Computed values

formula  symmetry  system  functional  remark  result  observed
triclinic potassium thallium uranium sulfide (K3Tl2US6)  P-1  -  r²SCAN+rVV10  -  mean electron effective mass 5.60 m_e  -
wurtz-stannite Cu2CdSiS4  -  -  r2SCAN  -  nearest neighbours (Si–S) 2.14 Å; nearest neighbours (Cu–S) 2.29 Å; nearest neighbours (Cd–S) 2.54 Å  -
tetragonal barium thorium telluride (Ba2ThTe4)  I-42d  -  r²SCAN+rVV10  -  bulk modulus 45 GPa  -
rhombohedral Al4 As1 Ga3 P6  R3m  biaxially strained by +3.6% in the (0001) plane, cell otherwise fixed  HSE06  -  calculated smallest direct gap 2.060 eV; energy relative to the unstrained cell 29.78 meV/atom; mean in-plane stress, positive in tension 6.540 GPa  -
monoclinic Lu2O3  -  -  r2SCAN  -  gap slope with pressure -0.5 meV/GPa; calculated gap slope with log volume 0.09 eV; hydrostatic bulk modulus 169 GPa  Lu2O3 (Ia-3): bulk modulus 144 GPa (powder, equation of state)
BaAg2SnSeS3  P1  interstitial H, in the growth that favours it most  r²SCAN+rVV10 with HSE06 band edges  -  formation energy with Fermi level in mid gap 1.51 eV  -
hexagonal zinc indium gallium germanide (ZnIn3Ga3Ge2)  P-62m  -  r2SCAN  -  colour CIELAB (L*) 93; colour CIELAB (a*) -1; colour CIELAB (b*) 0.00; colour CIELAB (C*) 1  -
CaAuSn  F-43m  -  r2SCAN  -  formation energy -0.71 eV/atom  -
trigonal yttrium indium telluride (Y2InTe4)  P-3m1  ISPIN = 1  vdW-DF3-opt2  -  volume 33.3 Å³/atom  -
monoclinic silver magnesium gallium telluride (AgMgGaTe3)  Cm  -  Boltzmann equation in r²SCAN+rVV10  -  share of the lattice thermal conductivity that is tunnelling between modes at 300 K by the Boltzmann equation in r2SCAN 3.11 %; ratio of the best direction's lattice thermal conductivity to the worst's at 300 K by the Boltzmann equation in r2SCAN 1.50; lattice thermal conductivity in its worst direction at 300 K by the Boltzmann equation in r2SCAN 1.68 W/(m K); mean width of the phonons, as a share of their frequency, in r2SCAN with dispersion forces at 300 K 2.6 %; mean lattice thermal conductivity at 300 K by the Boltzmann equation in r2SCAN 1.98 W/(m K)  -
tetragonal barium tungsten phosphide (BaW2P2)  I4/mmm  -  r2SCAN  -  field gradient Vzz (Ba) -10.7 ×10²¹ V/m²; field gradient's asymmetry (Ba) 0.00; quadrupole coupling size (Ba) 61.1 MHz; highest NQR line (Ba) 30.5 MHz; field gradient Vzz (W) 12.9 ×10²¹ V/m²; field gradient's asymmetry (W) 0.00  -
triclinic ZnGe2(NH3)2(CH3)2SeS3  P1  -  DD-RSH-CAM with spin-orbit coupling  -  calculated excess of the least direct gap over the band gap by DD-RSH-CAM 0.00 eV  -
La6SiSe3S2  C2/m  -  r²SCAN+rVV10  -  field gradient Vzz (Si) 0.25 ×10²¹ V/m²; field gradient's asymmetry (Si) 0.39; field gradient Vzz (S) -0.48 ×10²¹ V/m²; field gradient's asymmetry (S) 0.35; quadrupole coupling size (S) 0.804 MHz; highest NQR line (S) 0.410 MHz  -
triclinic Cr-Mn-Ir compound Cr2MnIr9  P-1  -  r2SCAN  -  net magnetic moment 0.00 μB/atom  -
orthorhombic strontium palladium silicide (Sr2PdSi)  Amm2  -  r2SCAN  -  interband ε2 (3 eV) 8.6; interband ε2 (5 eV) 4.9  -
orthorhombic Co-Pt-Cu compound CoPt2Cu3  Cmcm  -  MACE-MPA-0 (machine-learned potential)  -  bulk modulus 175 GPa  -
monoclinic Bi1 Eu1 N1 O5  Cm  -  r2SCAN  -  net magnetic moment 0.88 μB/atom  -
I4/m Nb5Se4(100) on Fm-3m NaCl(100), fit 3  -  -  r²SCAN+rVV10  -  shortest distance across 2.71 Å; interface dipole 0.611 eV  -
tetragonal indium gallium arsenide (InGaAs2)  I-42d  Ga 2p core-level photoemission, reference: gallium, in space group 64  r2SCAN  -  binding energy from the valence band top 1116.62 eV; binding energy shift 0.22 eV; initial state part of the shift -0.35 eV; screening part of the shift 0.57 eV  -
tetragonal rubidium manganese fluoride (Rb2MnF5)  P4/mmm  -  r²SCAN+U  -  mean field temperature 171 K; Curie Weiss temperature -174 K; magnon bandwidth 22 meV; fastest magnon speed 14 km/s; slowest magnon speed 0.84 km/s  Curie-Weiss temperature -400 K (magnetic susceptibility)
CaPt4Ga2Al  R-3m  -  r2SCAN  -  mean Bader charge (Ca) 1.45 e; mean Bader charge (Pt) -1.27 e; mean Bader charge (Ga) 0.69 e; mean Bader charge (Al) 2.24 e  -
ZrBr2Cl6  C2/c  -  r²SCAN+rVV10  -  distance to the next valence band 0.26 eV  -
monoclinic C6H4Ag2N2O5  P2_1/c  vacancy on the nitrogen sublattice, 4e site (0.26, 0.2, 0.68), in equilibrium with the decomposition products of the host  r²SCAN+rVV10 with HSE06 band edges  further charges may be stable  formation energy with Fermi level at valence band top (charge -1) 2.32 eV  -
YBO2Se  Cmc21  holes  r²SCAN with spin–orbit coupling  -  Seebeck coefficient at 900 K (doping 1e+18 per cm³) 630 μV/K; Seebeck coefficient at 900 K (doping 1e+19 per cm³) 432 μV/K; Seebeck coefficient at 900 K (doping 1e+20 per cm³) 235 μV/K; Seebeck coefficient at 900 K (doping 1e+21 per cm³) 73 μV/K  -